Experimental results

As measured, MgSO4 (Cmcm, Z = 4, 300 K, neutron powder diffraction) is found to have a cell volume V of 264.7 Å³.
Rb2OsBr6 (Fm-3m, 36 atoms per cell, single crystal, 80 K, single-crystal X-ray diffraction) was studied experimentally, and its cell volume V equals 1109 Å³.
K2B4O7 (P-1, 52 atoms per cell, diffraction) was studied experimentally, and its cell volume V equals 620 Å³.
Nd2Te3MoO12 (Pnma, 72 atoms per cell, 293 K, diffraction) was studied experimentally, and its cell volume V equals 1070 Å³.
BN (hexagonal, graphite-type, P63/mmc, Z = 2) was studied experimentally, and its cell volume V equals 35.83 Å³.
As measured, ZnSe (sphalerite, F-43m, 8 atoms per cell, 298 K) is found to have a cell volume V of 182.1 Å³.
BaMn2Ge2 (I4/mmm, 10 atoms per cell) was studied experimentally, and its cell volume V equals 219.6 Å³.
LiVO2 (α-NaFeO2 type, R-3m, hexagonal axes, Z = 3) was studied experimentally, and its cell volume V equals 102.7 Å³.